DFT results

Formula; Space group; Case; Theory; Result; lab value
SnS2; R-3m; -; r2SCAN and r2SCAN+rVV10; static dielectric constant κ 11; SnS2 (P-3m1): static permittivity 17.8 (in the basal plane, infrared reflectivity)
Sm7VO4Se8; Pbam; -; r²SCAN; mean atomic volume 22 A^3/atom; volume 21.67 Å³/atom (diffraction)
Ti5TaIn2; I4/mmm; -; r²SCAN; maximum local spin magnetic moment μ_spin within a sphere 1.05 Bohr magnetons; -
Mg2Si; Pnma; at 4 GPa; GGA-PBEsol; density of states within about 0.4 eV of the Fermi energy 0.218 states/eV per atom; -
MgCdSi2P4; I-4; interstitial O; the study of a defect (r2SCAN, against HSE06's band edges); "defect formation energy E_f (E_F at midgap, most favorable chemical potentials) 2.30 eV; midgap interstitial formation energy E_form relative to the elemental phase -2.19 eV"; -
LaP2; Cc; -; r²SCAN; static dielectric constant κ 22; -
wurtzite SiGe; P63mc; +1.2% shear strain between [11-20] and [0001]; PET-OMat-S (machine-learned potential); lowest optical phonon frequency at Γ (imaginary shown as negative) 72.87 cm-1; -
Rb2Ti(IO3)6; R-3; -; r²SCAN; "ΔE_hull 0.0 meV/atom; cohesive energy 3.31 eV atom⁻¹; density 4.83 g/cm³; formation enthalpy with spin-orbit coupling -0.890 eV atom⁻¹"; -
C10H8Cl2N2S2Sn; C2/c; -; r2SCAN+rVV10; "elastic modulus c11 12.0 GPa; elastic modulus c12 7.4 GPa; elastic modulus c13 9.2 GPa; elastic modulus c22 18.1 GPa; elastic modulus c23 11.1 GPa; elastic modulus c33 23.5 GPa"; -
gamma-Hf(H2PO4)(PO4)·2H2O; -; -; r2SCAN+rVV10 and r2SCAN; "elastic modulus c44 4.7 GPa; elastic modulus c55 10.6 GPa; elastic modulus c66 14.6 GPa; elastic modulus c15 3.9 GPa; elastic modulus c25 6.8 GPa; elastic modulus c35 1.9 GPa"; -
SrCaCo(PO4)2; P-1; -; r2SCAN+U; "Sr-site V_zz -6.48 ×10²¹ V/m²; EFG asymmetry parameter η at the Sr site 0.76; magnitude of e²qQ/h at the Sr site 47.8 MHz; max. NQR freq. (Sr) 7.57 MHz; Ca-site V_zz -2.39 ×10²¹ V/m²; EFG asymmetry parameter η at the Ca site 0.76"; -
IrPt2Sb6; P-31m; -; r²SCAN; "lightness (L*) 81; CIELAB a* 0.00; CIELAB b* (+ yellow, − blue) -3; CIE 1976 a,b chroma 3"; -
BaScAuSe3 (0 1 0); P21/m; 8.1 Å film; r²SCAN; VBM depth below vacuum 5.1 eV; -
NaNd2OsO6; P21/c; at 600 K; r²SCAN; "a-axis phonon thermal conductivity κ_ph 1.7 W/(m·K); κ_lat (b axis) 1.9 W/(m·K); lattice thermal conductivity κ_l in the c direction 1.5 W/(m·K)"; -
Ca2Ni3Ir; R-3m; -; r²SCAN; density of states at the Fermi energy 0.52 per eV per atom; -
Pt5Se8Te2; P-3m1; neutral interstitial Pt, 45-atom cell; r2SCAN+D3(BJ)+SOC; density of states within about 0.4 eV of the Fermi energy 0.293 states/eV per atom; -